| compound | space group | system | functional | result | experimental value |
|---|---|---|---|---|---|
| LiLuNiPb | F4̄3m, No. 216 | - | PBE0-1/3 | computed direct gap Eg,dir 1.492 eV | - |
| ramsdellite titanium(IV) oxide | - | ε_biax = +2% in the (100) plane, all other strains zero | GFN1-xTB (tight binding) | computed direct gap Eg,dir 2.068 eV | unstrained TiO2 (anatase, I41/amd): smallest direct gap 3.5 eV |
| BaLaAgS3 | Cmcm | +3% uniaxial strain along [001] | PBEsol+D3(BJ) | computed direct gap Eg,dir 2.000 eV | - |
| lead tetroxide | Pbam, No. 55 | +1.5% uniaxial strain parallel to [010] | HSE06 | computed direct gap Eg,dir 2.608 eV | - |
| wurtzite tin monocarbide | P6₃mc, No. 186 | - | r2SCAN | computed direct gap Eg,dir 1.169 eV | - |
| C6H4ClNO | P21 | - | DD-r2SCANH | computed direct gap Eg,dir 3.431 eV | - |
| InAl₅As₃P₃ | P3m1, No. 156 | ε_biax = -3% in the (0001) plane, all other strains zero | HSE06 | computed direct gap Eg,dir 2.104 eV; energy relative to the unstrained structure 26.25 meV/atom; average in-plane stress (tensile positive) -6.619 GPa | - |
| RbBrCl₂ | R3̄m, No. 166 | - | rSCAN | computed direct gap Eg,dir 3.000 eV | - |
| Al₂GaAs₃ | R3, No. 146 | - | DD-RSH-CAM | computed direct gap Eg,dir 1.991 eV | - |
| Ba4PBiS | I4mm | at 1 GPa | DD-r2SCANH | computed direct gap Eg,dir 1.233 eV | - |
| Ge₃Si₃N₈ | R3, No. 146 | +3% uniaxial strain parallel to [0001] | TASK | computed direct gap Eg,dir 4.262 eV | - |
| ZnSnF6 | Fm-3m | - | HSE06 | computed direct gap Eg,dir 5.942 eV | - |
| CdZnSi2SbP3 | P1 | at 8 GPa | RS-DDH | computed direct gap Eg,dir 1.353 eV | - |
| Al₇As₄Sb₃ | R3, No. 146 | ε = +2.4% along [0001], all other strain components zero | LDA | computed direct gap Eg,dir 1.275 eV | - |
| gallium monosulfide | R3̄m, No. 166 | -1% uniaxial strain parallel to [0001] | r2SCAN+rVV10 | computed direct gap Eg,dir 2.039 eV | GaS (3-layer polytype, R-3m): band gap 2.55 eV (film, room-temperature photoluminescence) |
| Rb₂K₂AgAuAs₂ | Pm, No. 6 | at the lattice parameters of Rb₂K₂AgAuP₂ | revM11 | computed direct gap Eg,dir 5.910 eV | - |